Computed values

fibrous red P [P-1] by r2SCAN+rVV10 => volume 22.2 Å³ per atom; vs expt.: P (Cmce): volume 19.03 Å³/atom (293 K, diffraction)
In3GaSe2S2 [Cm] by HSE06+D3(BJ) => volume 23.1 Å³ per atom
SrCuGe [P63/mmc] by DFT-PBEsol => volume 22.7 Å³ per atom
LaVO4 [P21/c] by vdW-DF2 => volume 14.9 Å³ per atom; vs expt.: volume 13.90 Å³/atom (293 K, diffraction)
SrCu4P2 [R-3m] by TM => volume 15.2 Å³ per atom
zinc-blende Sn0.5Ge0.5 by DFT (LDA) => volume 27.8 Å³ per atom
Zr3NbBi [C2/m] by DFT-r2SCAN => volume 22.9 Å³ per atom
ThPd4 [Imma] by DFT-r2SCAN => volume 17.8 Å³ per atom
Sr4Zr3O10 [Fmm2] by DFT-r2SCAN => volume 14.8 Å³ per atom
TiCoSi [Pnma], external pressure of 8 GPa by PET-MAD-S 1.6 (machine-learned potential) => volume 12.2 Å³ per atom
Ti2NiSi2 [C2/m] by DFT-r2SCAN => volume 13.8 Å³ per atom
PuCl3 [P63/m], +3% biaxial strain in the (0001) plane by DFT-r2SCAN => volume 26.2 Å³ per atom; vs expt.: unstrained PuCl3 (P63/m): volume 24.99 Å³/atom (diffraction)